DFT results

Within MACE-MPA-0 (machine-learned potential), Hf3Pd2Ni2P4 (Pm) is found to have a minimum optical phonon frequency ω_min at the Γ point (imaginary modes negative) of 77.88 cm⁻¹.
C16H18N2Zn (P-1) was studied in r2SCAN+rVV10 shifted to the HSE06 gap, where its calculated absorption onset relative to the band gap equals 0.05 eV, its photon energy at which the direct absorption coefficient reaches 10 μm⁻¹ equals 2.67 eV, its optical absorption coefficient for vertical transitions at a wavelength of 589 nm equals 0.00 per μm and its ideal solar cell efficiency for a 0.5 μm thick absorber with direct absorption only equals 8.6 %.
Within Boltzmann transport with scattering in proportion to the density of states (r2SCAN's bands fitted to HSE06's, with spin-orbit coupling), CuBS2 (I-42d) (temperature: 300, bands: hse06, doping: 19) is found to have a Seebeck coefficient at 300 K and an electron concentration of 10¹⁹ cm⁻³ (scattering rate proportional to the DOS) of -150 μV/K and a p-type Seebeck coefficient S (10¹⁹ cm⁻³, 300 K, DOS-proportional scattering) of 207 μV/K.
Within r2SCAN+rVV10, ZnSiSb2 (I-42d) (600 K) is found to have a Λ_median of heat-carrying phonons of 220 nm, a median group velocity v_g of the heat carriers of 2.3 km s⁻¹ and a median relaxation time of heat-carrying phonons of 88 ps.
Within HSE06, the (40-1) In2Se5 surface (C2/m) (outermost layer Se, subsurface Se and In, from the bulk band edges) is found to have a surface ionization energy of 6.11 eV.
Within r2SCAN+rVV10, TiOF2 (C2221) is found to have an energy above the convex hull of 16 meV per atom, an E_coh of 5.96 eV/atom and a density of 3.50 g cm⁻³. When TiOF2 (cubic, Pm-3m) is measured, the density is 3.09 g/cm³ (X-ray diffraction).
Within r2SCAN+rVV10, a Cmcm CrB (010)/F-43m BeS (110) junction (remark: this method failed a lab check: work of separation) is found to have an ideal work of separation of 1.76 J/m^2.
cubic lanthanum oxide fluoride (F-43m) was studied in r2SCAN, where its minimum optical phonon frequency ω_min at the Γ point (imaginary modes negative) equals 230.5 cm⁻¹, its mean phonon thermal conductivity κ_ph at a temperature of 300 K equals 10.26 W/m-K and its average κ_L at 300 K (isotopically pure) equals 10.26 W/m-K.
Within PBEsol, B1 lithium hydride is found to have a Poisson's ratio (Voigt–Reuss–Hill average) of 0.068, a longitudinal wave speed c_L in a polycrystal of 10.82 km s⁻¹, a v_t (polycrystal) of 7.365 km s⁻¹ and a θ_D from elastic constants of 1203 K. When LiH (Fm-3m) is measured, the Poisson's ratio is 0.089 (powder, ultrasonic pulse-echo), the longitudinal speed of sound is 10.15 km/s (polycrystal, 298 K, 7Li isotope, Voigt average of single-crystal constants, ultrasound), the transverse speed of sound is 6.75 km/s (polycrystal, 298 K, 7Li isotope, ultrasound) and the Debye temperature is 936 K (0 to 298 K, calorimetric, average over temperature range).
Within r2SCAN, La9Sn3C2 (P-3m1) is found to have a calculated bandgap energy of 0.00 eV.
Holes in Pb3Mg3(TeO6)(PO4)2 (P321) was studied in HSE06+SOC, where its 900 K Seebeck coefficient when doped to 1e+18 carriers per cubic centimeter equals 767 μV/K, its 900 K Seebeck coefficient when doped to 1e+19 carriers per cubic centimeter equals 569 μV/K, its 900 K Seebeck coefficient when doped to 1e+20 carriers per cubic centimeter equals 371 μV/K and its 900 K Seebeck coefficient when doped to 1e+21 carriers per cubic centimeter equals 178 μV/K.
Na2PdS8O26 (P2_1/c) was studied in r2SCAN shifted to the HSE06 gap, where its photon energy at which the direct absorption coefficient reaches 1 μm⁻¹ equals 5.15 eV, its calculated absorption onset relative to the band gap equals 1.23 eV, its photon energy at which the direct absorption coefficient reaches 10 μm⁻¹ equals 5.18 eV, its optical absorption coefficient for vertical transitions at a wavelength of 589 nm equals 0.00 per μm and its ideal solar cell efficiency for a 0.5 μm thick absorber with direct absorption only equals 0.0 %.
Within HSE06+SOC, mobile electrons in half-Heusler ThPtSn is found to have a 300 K Seebeck coefficient when doped to 1e+18 carriers per cubic centimeter of -565 μV/K, a 300 K Seebeck coefficient when doped to 1e+19 carriers per cubic centimeter of -368 μV/K, a 300 K Seebeck coefficient when doped to 1e+20 carriers per cubic centimeter of -184 μV/K and a 300 K Seebeck coefficient when doped to 1e+21 carriers per cubic centimeter of -55 μV/K.
Within r2SCAN, UZn2P2O10 (C2/m) is found to have a m_h* (harmonic average over directions) of 2.280 m_0, a Voigt–Reuss–Hill shear modulus of 38.58 GPa, a modulus of elasticity (Hill average) of 101.3 GPa, a Poisson's ratio (Voigt–Reuss–Hill average) of 0.313 and a longitudinal wave speed c_L in a polycrystal of 5.265 km s⁻¹.
Within PBEsol+DMFT at 600 K, Ba2NbO4 (I4/mmm) is found to have a smaller of the magnetic-ion shares of the valence and conduction band edge states in DMFT, taken as 0 when no gap exists or a wide band sets it of 0.00 %.
Within r2SCAN, Nb2Ru3Ge2 (R3m) is found to have a centroid of the phonon DOS of 188 cm⁻¹, a Debye temperature from the mean lattice vibrational frequency of 361 K, a largest phonon band gap of 0 cm⁻¹, a phonon zero-point energy E_ZP of 35.0 meV per atom and a constant-volume specific heat capacity at 298 K of 0.256 kJ/(kg K).
Within r2SCAN shifted to the HSE06 gap, andalusite (Al2SiO5) is found to have a photon energy at which the direct absorption coefficient reaches 1 μm⁻¹ of 7.17 eV, a calculated absorption onset relative to the band gap of 0.34 eV, a photon energy at which the direct absorption coefficient reaches 10 μm⁻¹ of 8.70 eV, an optical absorption coefficient for vertical transitions at a wavelength of 589 nm of 0.00 per μm and an ideal solar cell efficiency for a 0.5 μm thick absorber with direct absorption only of 0.0 %.
Within r2SCAN, Fe2Rh3Pd (P4/mmm) is found to have a μ_0M_s of 1.43 T and a Fermi-level spin polarization of -52 %.
diniobium pentoxide (Nb2O5) (C2/m) (+3.38% shear deformation between [100] and [010]) was studied in HSE06+BSE, where its binding energy E_b of the lowest-energy direct exciton equals 0.656 eV, its photon energy of the first optically allowed exciton resonance equals 3.594 eV and its BSE refractive index at 589 nm equals 2.208. As measured, unstrained Nb2O5 (B, C2/c) has a refractive index of 2.64 (at 632.8 nm).
Ti3AlC (Pm-3m) (-1.2% biaxial strain in the (001) plane) was studied in mBEEF, where its cell volume per atom equals 14.0 Å^3/atom.
CsK2Cu3P2 (R-3m) was studied in HSE06, where its calculated bandgap energy equals 1.94 eV.
V3O5F (P2/m) was studied in r2SCAN+U, where its principal component of the electric field gradient at the fluorine site equals -8.12 ×10²¹ V/m² and its asymmetry parameter of the electric field gradient at F equals 0.66.
Within r2SCAN+rVV10, with faces that a learned potential relaxed and DFT didn't, Cs6Sc8O15 (C2/m) is found to have a formation energy of a 5 nm nanoparticle from MLIP-relaxed slabs (no DFT relaxation) of -3.034 eV/atom.
CsCu2F5 (P21/c) was studied in r2SCAN+U, where its average atomic basin volume of cesium from Bader analysis equals 33.5 Å^3, its average atomic basin volume of copper from Bader analysis equals 9.8 Å^3 and its average atomic basin volume of fluorine from Bader analysis equals 14.0 Å^3.
Hf4B3C (Pm-3m) was studied in BLYP, where its electronic DOS in a window of about ±0.2 eV centered on the Fermi energy equals 0.471 states/eV per atom.
AgAuF5 (P-1) was studied in r2SCAN, where its magnetic moment equals 0.00 μB/atom.
Within r2SCAN+U shifted to the HSE06 gap, BaNiNpO6 (C2) is found to have a long-wavelength refractive index of 2.19, a high-frequency dielectric constant ε_∞ of 4.78, a n at 589 nm of 2.35, a birefringence Δn at long wavelengths of 0.237, a birefringence Δn at 589 nm of 0.309 and a photon energy at which the direct absorption coefficient reaches 1 μm⁻¹ of 2.51 eV.
Sr2Ir3O9 (I23) was studied in r2SCAN, where its Ir 5d electron count per atom (filled states) equals 6.5, its DOS-weighted average of E − E_F over occupied Ir 5d states equals -4.65 eV, its O 2p electron count per atom (filled states) equals 4.9 and its DOS-weighted average of E − E_F over occupied O 2p states equals -4.14 eV.
LaMg3Sn2 (C2/m) was studied in r2SCAN, where its CIELAB lightness L* equals 79, its CIELAB a* (+ red, − green) equals -1, its CIE b* equals -4 and its CIE 1976 a,b chroma equals 4.
CaZn2Al2 (P4/nmm) was studied in r2SCAN, where its small-sphere absorption in water over the 400–700 nm range equals 13 μm²/μm³ and its small-sphere absorption in water over the 700–1350 nm range equals 7.7 μm²/μm³.
Within r2SCAN, Sc5Au2Ga2 (Cmce) is found to have a real part of the dielectric function at 633 nm of -4.9 and a dielectric loss factor ε″ at 633 nm wavelength of 13.
TiNbRu3Ga (Amm2) was studied in HISS, where its cell volume per atom equals 14.3 Å^3/atom.